First-principles data

r2SCAN+rVV10 predicts that TlF (space group P4/nmm) has a ρ of 9.12 g/cm3 and an E_coh per atom of 3.51 eV/atom. In experiments on TlF (Pbcm), the density is 8.4 g/cm³ and the cohesive energy is 582 kJ/mol (heats of formation).

r2SCAN+rVV10 gives Cs2NbSCl5 (space group I4mm) a ρ of 3.53 g/cm3, a decomposition energy ΔE_d (compound minus competing phases) of -17 meV atom⁻¹ and an E_coh per atom of 3.93 eV/atom.

VASP (LDA) predicts that the junction formed by annealing 60 nm of Ge containing 4×10²⁰ cm⁻³ Ga over a background doping of 1×10¹⁸ cm⁻³ P for 0.06 s at 700 °C has an active surface dopant concentration N_s of 32.6 10¹⁹ cm⁻³.

DFT (PBEsol) gives MoP (space group P-6m2) a V/N of 14 Å3/atom. When MoP (P-6m2) is measured, the volume is 14.35 Å³/atom (diffraction).

Stillinger-Weber (force field) gives Cd2STe (space group P-4m2) (+0.75% biaxial strain in the (001) plane) an E_strained − E_unstrained of 0.747 meV atom⁻¹ and an average in-plane normal stress (+ tensile, − compressive) of 0.549 GPa.

DFT (PBE) gives PrPt3B (space group P4mm) a ρ of 14.52 g/cm3, a decomposition energy ΔE_d (compound minus competing phases) of -22 meV atom⁻¹ and an electronic density of states at the Fermi level N(E_F) of 0.13 per eV per atom.

r2SCAN meta-GGA predicts that GaVO4 (space group I41md) has a theoretical band-gap energy of 1.0 eV.

PET-OMAD-S (machine-learned potential) gives HfTaVC2 (space group R3m) a min. optical phonon freq. at Γ (imag. as negative) of 99.07 cm-1.

r2SCAN+rVV10 gives MnV2Br6 (space group Pnn2) a theoretical band-gap energy of 2.0 eV.

r2SCAN meta-GGA predicts that DyPt2Ga2 (space group P4/nmm) has a ΔE_f of -1.0 eV/atom.

r2SCAN meta-GGA gives Sr5Fe6O18 (space group Immm) a ρ of 5.40 g/cm3, a decomposition energy ΔE_d (compound minus competing phases) of 71 meV atom⁻¹, an E_coh per atom of 5.09 eV/atom and an electronic density of states at the Fermi level N(E_F) of 0.18 per eV per atom.

r2SCAN meta-GGA predicts that AlZrGe2N5 (space group R3m) has a ρ of 5.48 g/cm3 and an E_coh per atom of 5.34 eV/atom.

r2SCAN meta-GGA gives Na2GeReO6 (space group P21/c) a V/N of 10 Å3/atom.

an independent-particle absorption spectrum (r2SCAN, shifted to HSE06's gap) gives BaB2O3F2 (space group P31m) (gap: HSE06, wavelength: 589, thickness: 500) a theoretical absorption onset relative to the band gap of 0.24 eV, a spread in the absorption edge across light polarizations of 0.46 eV, an α at λ = 589 nm of 0.00 per μm, a photovoltaic efficiency limit for an absorber thickness of 500 nm of 0.0 %, a refractive index at a wavelength of 589 nm of 1.64 and a birefringence value (Δn) at λ = 589 nm of 0.010.

r2SCAN meta-GGA predicts that Zr2MoC (space group P63/mmc) has a density of states within about 0.2 eV of the Fermi energy of 0.985 states/eV per atom.

r2SCAN+D3 gives α-HfNI a ρ of 7.42 g/cm3.